According to r²SCAN, ZrPd₂Zn (space group Fm3̄m, No. 225) has a nearest-neighbour bond length d(Pd–Zn) of 2.77 Å and a nearest-neighbour bond length d(Zr–Pd) of 2.77 Å.
According to r²SCAN shifted to the HSE06 gap+SOC, RbBiS₂ (space group R3m, No. 160) has a refractive index in the long-wavelength limit of 2.83, an ε∞ of 8.03, an index of refraction at 589 nm of 3.52, a long-wavelength birefringence of 0.272, a double refraction for 589 nm light of 0.662 and a direct-transition absorption onset at α = 1 × 10⁴ cm⁻¹ of 1.93 eV.
At the MS2 level, a 2D sheet of ordered GeSe₀.₅Te₀.₅ (space group Pmc2₁, No. 26) (1 layer) shows a surface electron affinity χ of 3.43 eV.
At the r²SCAN with hybrid band edges level, a-Nb₀.₈La₀.₂O₂.₃ deposited on GaN (remark: a learned potential made the glass) shows a valence-band offset ΔEv (hole barrier) of 1.046 eV.
At the r²SCAN level, Mg₂In₈Sn (space group C2/m, No. 12) shows a density of states at the Fermi energy including spin-orbit interaction of 0.43 per eV per atom.
According to r²SCAN, substitutional germanium on the gallium site complexed with substitutional hafnium on the gallium site in β-Ga₂O₃ (space group C2/m, No. 12) (remark: at or just beyond a band edge in HSE06) has a transition level (2+/0) above Ev of 3.32 eV.
When C4H4Cl2HgN2O (P21/c) at ambient pressure is measured, the volume is 13.60 Å³/atom (295 K, diffraction). According to PET-OMat-S+D3(BJ) (machine-learned potential), C₄H₄Cl₂HgN₂O (space group P2₁/c, No. 14) (at 4.5 GPa) has a mean atomic volume of 11.2 Å³/atom.
According to rVV10, MoGaOBr₄ (space group C2, No. 5) (on the lattice of MoGaOCl4) has a N(E) within ~0.2 eV of EF of 0.090 states/eV per atom, an electron spin polarization in an energy window around EF of 6.21 % and a largest atomic spin magnetic moment of 0.436 μ_B.
Experimentally, SmNbO4 (C2/c) has b = 11.18 Å (powder XRD, on the paper's own axes). According to r²SCAN+rVV10, M-fergusonite SmNbO₄ has a lattice parameter along the a axis of 7.163 Å, a lattice constant b of 11.142 Å, a lattice parameter c of 5.130 Å and a unit cell parameter beta of 131.42 °.
According to r²SCAN, Zr₃InN (space group Cmcm, No. 63) has a n(N 2p) per atom summed over filled states of 4.0 and a centre of gravity of the occupied N 2p states with respect to the Fermi energy of -4.96 eV.
At the PET-OMAD-S (machine-learned potential) level, YIn2GaN4 (space group Pmm2) shows a compression modulus of 132 GPa.
According to r²SCAN+U+rVV10, Ag₃VCl₇ (space group Cm, No. 8) has an E_above_hull of 79 meV/atom and a volumetric mass density of 3.85 g/cm3.
At the r²SCAN+rVV10 level, CrTa₂Te₆ (space group P1̄, No. 2) shows a mean atomic volume of 27.9 Å³/atom.
According to r²SCAN, Hf₂Co₃Si (space group P6₃/mmc, No. 194) has a compression modulus of 209 GPa.
At the r²SCAN level, CoPtP (space group P4/nmm, No. 129) shows an average net Bader charge per Co atom of 0.20 e, an average net Bader charge per Pt atom of -0.14 e and an average net Bader charge per P atom of -0.06 e.
According to r²SCAN with the coupling to phonons, Y₂NiBe₂Si (space group Pmm2, No. 25) (spin-orbit: if heavy) has a Sommerfeld constant from r2SCAN with any spin-orbit coupling correction included of 11.75 mJ/(mol K²).
According to r²SCAN+U+rVV10, Rb₃PbCr₂Br₉ (space group Cm, No. 8) has a centre of gravity of the occupied Cr 3d states with respect to the top of the valence band of -2.16 eV, a n(Br 4p) per atom summed over filled states of 5.6 and a centre of gravity of the occupied Br 4p states with respect to the top of the valence band of -3.06 eV.
At the r²SCAN level, Cs₃YF₇ (space group Cm, No. 8) shows a hole eff. mass (b direction) of 2.6 m_0 and an effective mass of holes at 9° to the ab-plane normal of 22 m_0.
At the r²SCAN level, Y12Si5S28 (space group P3) shows a compression modulus of 70 GPa.
According to r²SCAN+U, a randomly substituted solid solution of GdV₀.₂₅Cr₀.₇₅O₃ (space group Pnma, No. 62) has a ΔHf of -3.18 eV atom⁻¹.
At the r²SCAN+rVV10 level, CuS₂Br (space group P2₁/c, No. 14) shows an exfoliation energy of 15.6 meV Å⁻², an exfoliation energy per atom of 69 meV/atom, a monolayer E_vac − E_VBM of 6.03 eV and a single-layer electron affinity of 4.90 eV.
According to MACE-MPA-0 (machine-learned potential), BaPdPt₂O₆ (space group Cmmm, No. 65) has a ΔHf of -1.08 eV atom⁻¹.
At the r²SCAN+rVV10 level, Fm3̄m Au(100) on a P4/nmm NdOCl(001) substrate shows a shortest distance across the interface of 2.92 Å and an interface dipole Δ of 0.658 eV.
According to r²SCAN+rVV10, Sn₃O₄ (space group P2₁/c, No. 14) has an E_above_hull of 25 meV/atom, an energy of cohesion of 4.76 eV atom⁻¹, a volumetric mass density of 6.18 g/cm3 and a formation energy E_f calculated with spin–orbit coupling (SOC) of -1.640 eV atom⁻¹.